DFT results

monoclinic MgAlSc8Cd2Zn4 (P2/m) / N12 / electronic density of states near the Fermi level (within about 0.4 eV) 0.888 states/eV per atom
hexagonal TiMoN2 (P6_3/mmc) / DFT-HSE06 / calculated band gap Eg 0.00 eV
triclinic C18H14O3 (P-1) / r2SCAN+rVV10 / average atomic basin volume of carbon from Bader analysis 9.3 Å³ / average atomic basin volume of hydrogen from Bader analysis 6.4 Å³ / average atomic basin volume of oxygen from Bader analysis 15.7 Å³
triclinic La2(HPO3)3·2H2O (P-1) / DFT-r2SCAN / root-mean-square displacement of phosphorus atoms along a at 298 K 0.098 Å / √⟨u_b²⟩ of P at 298 K 0.097 Å / rms displacement of P along c at 298 K 0.096 Å / root-mean-square displacement of oxygen atoms along a at 298 K 0.137 Å / √⟨u_b²⟩ of O at 298 K 0.131 Å / rms displacement of O along c at 298 K 0.138 Å
rhombohedral MgZnO2 (R3m), under 10 GPa / WC / calculated direct gap Eg,dir 1.880 eV; vs measured: MgZnO2 (alloy, P63mc): band gap = 4.5 eV (film)
NiAu2Sn4 (C2/m) / r2SCAN+rVV10 / electronic density of states near the Fermi level (within about 0.2 eV) 0.356 states/eV per atom
sulvanite-type Cu3TaTe4, V(Ta) center, under the most favorable growth conditions for the defect / r2SCAN+rVV10 with HSE06 band edges / charge-state -2 formation energy (EF at the VB maximum) 3.75 eV / charge-state -3 formation energy (EF at the VB maximum) 5.71 eV / charge-state -4 formation energy (EF at the VB maximum) 7.92 eV
rhombohedral MgRh5 (R32), under 3 GPa / PET-OMAD-S (machine-learned potential) / lowest q = 0 optical phonon frequency ν_opt (minus sign if imaginary) 121.7 cm^-1